HfZrTiNi3PdAs4 in Pm was studied in r2SCAN, where its As 4p partial density of states at the Fermi level per eV per As atom equals 0.061.
NiMgGe₂O₆ in C2/c, #15 was studied in r2SCAN+U, where its calculated band gap equals 3.21 eV.
the potassium bismuth copper bromide KBiCuBr₆ in C2, #5 was studied in r2SCAN+rVV10, where its hull distance equals 55 meV atom⁻¹, its cohesive energy equals 2.74 eV/atom, its density ρ equals 4.38 g/cc and its formation energy with SOC equals -0.868 eV/atom.
Cu2CdB2O6 in P21/c was studied in r2SCAN+U, where its volume per atom equals 11.0 A^3/atom. In experiments on it, the volume is 10.79 Å³/atom (diffraction).
Within r2SCAN, the CaSr₂BN₃(101) surface in P4/mmm, #123 (terminated by a half layer of Ca over Sr, from the bulk band edges) is found to have a conduction band minimum below the vacuum level of 1.05 eV.
Er on Ba's site in Ba2VN3 in Cmce (site 8f at 0 0.14 0.58) was studied in r2SCAN with HSE06 band edges (remark: further charges may be stable; 4f levels left out), where its (+1/0) CTL above the VBM equals 2.38 eV and its (+1/0) CTL below the CBM equals 0.02 eV.
Within r2SCAN with HSE06 band edges, a K atom occupying a Ba lattice site in barium strontium tungsten oxide Ba₂SrWO₆ in C2/m, #12 (under the most favorable growth conditions for the defect) is found to have a defect formation energy of the 0 charge state for E_F at the valence band edge of 0.99 eV and a defect formation energy of the -1 charge state for E_F at the valence band edge of 2.08 eV.
Within HISS, the Co-Rh-Fe-Ga compound CoRhFeGa in Pmmm, #47 is found to have a density of states N(E) averaged over approximately E_F ± 0.4 eV of 0.200 states/eV per atom, a spin polarization around the Fermi energy of 14.27 %, a largest on-site spin moment of 3.475 μB and an excess enthalpy over a mechanical mixture of P4/mmm Co₂FeGa and P4/mmm Rh₂FeGa of -45.31 meV atom⁻¹.